## HfS2 (C2/m)
DFT-PBEsol results
calculated band gap: 0.9 eV
measured: HfS2 (P-3m1): band gap 1.9 eV

## Ba2SnSb2 (Immm)
DFT-HSE06 results
calculated band gap: 0.0 eV

## olivine-type Ca2SnS4
DFT-r2SCAN results
calculated band gap: 2.8 eV
measured: Ca2SnS4 (orthorhombic): band gap 2.32 eV

## In2Se3 (R-3m)
HSE06+D3 results
calculated band gap: 0.4 eV
measured: band gap 1.31 eV (β)

## U3ReO12 (Im-3m), +2.25% biaxial strain in the (110) plane
DFT-PBEsol results
remark: doubtful
calculated band gap: 0.0 eV

## Ru2Co4PtGeSi4 (I4mm)
PBEsol+DMFT results
calculated band gap: 0.0 eV

## PbB4O7 (Pmn2_1)
r2SCANh results
calculated band gap: 5.6 eV

## CoPdSn2 (P-3m1)
HSE03+SOC results
calculated band gap: 0.0 eV

## Pd2IrO6 (Pnnm)
DFT-HSE06 results
calculated band gap: 0.0 eV

## Sc3Ir2Zn (P4/mmm), (110) surface, 6.7 Å film
DFT-HSE06 results
calculated band gap: 0.0 eV

## MgSc2SiN4 (I-42m)
DFT-HSE06 results
calculated band gap: 3.7 eV

## 2H-VTe2 (P6_3/mmc)
DFT-HSE06 results
calculated band gap: 0.0 eV

## BaTiSe3 (P3m1), +3% shear strain between [0001] and [11-20]
GW (G0W0 from PBEsol) results
calculated band gap: 1.1 eV
measured: unstrained BaTiSe3 (P31c): band gap 0.2 eV (lowest absorption edge in polarised infrared transmission)

## MgCdZnSe2S (P2_1)
PBE0-1/3 results
calculated band gap: 3.8 eV

## orthorhombic LaFeO3 (Pnma), on the r2SCAN+U structure
LAK results
calculated band gap: 2.1 eV

## Ni2AgCu5 (C2/m), +2% biaxial strain in the (010) plane, other dimensions held
HISS results
calculated band gap: 0.0 eV

## Mg3HgS4 (P-43m), +1% biaxial strain in the (110) plane
EV93 results
calculated band gap: 2.4 eV

## CsAgZnSe2 (I-4m2)
HSE03+SOC results
calculated band gap: 1.4 eV

## GdHS (P-6m2)
DFT-HSE06 results
calculated band gap: 2.5 eV

## RbLa(CO3)2 (C2/c)
DFT-r2SCAN results
calculated band gap: 4.9 eV

## galena (PbS)
DFT-HSE06 results
calculated band gap: 0.9 eV
measured: band gap 0.41 eV (direct)

## Fe8Au (C2/m)
DFT-HSE06 results
calculated band gap: 0.0 eV

## ZnTeF6 (R-3)
DFT-HSE06 results
calculated band gap: 5.0 eV

## GaVO4 (I4_1/amd)
DFT-HSE06 results
calculated band gap: 4.7 eV